{"formula": "Sc2SbTe", "sg": "R-3m", "xc": "SOGGA", "V/N [Å³ per atom]": 24.3}
{"formula": "C10H24CuN4O14", "sg": "P-1", "xc": "r²SCAN+rVV10", "V/N [Å³ per atom]": 8.4}
{"formula": "Rb16K7TlRh8Cl48", "sg": "P-3m1", "xc": "HSEsol", "V/N [Å³ per atom]": 32.3}
{"formula": "BeSnN2", "sg": "Pna21", "xc": "r2SCAN meta-GGA", "V/N [Å³ per atom]": 10.9}
{"formula": "RbPb26Se26F", "sg": "Fm-3m", "xc": "HSEsol", "V/N [Å³ per atom]": 28.3}
{"formula": "NbMoSeTe3", "sg": "P-6m2", "case": "-0.75% [1-100] uniaxial strain", "xc": "rev-vdW-DF2", "V/N [Å³ per atom]": 24.5}
{"formula": "Zr3MnRh2", "sg": "P4/mmm", "xc": "r2SCAN meta-GGA", "V/N [Å³ per atom]": 18.0}
{"formula": "C15 NbCo2", "sg": "Fd-3m", "xc": "LAK", "V/N [Å³ per atom]": 14.1, "expt.": "volume = 12.95 Å³/atom (diffraction)"}